{"compound": "rhombohedral Na2CrO4 (disodium chromate)", "space_group": "R-3, No. 148", "system": "(0001) biaxial strain, ε = -1%", "method": "r2SCAN", "atomic volume [A^3/atom]": 14.7, "experiment": "unstrained Na2CrO4 (Cmcm): volume = 13.84 Å³/atom (diffraction)"}
{"compound": "orthorhombic Al2PtSr", "space_group": "Cmcm, No. 63", "method": "r2SCAN", "R at λ = 450 nm [%]": 40, "R at λ = 550 nm [%]": 50, "R at λ = 633 nm [%]": 58, "R at λ = 650 nm [%]": 59}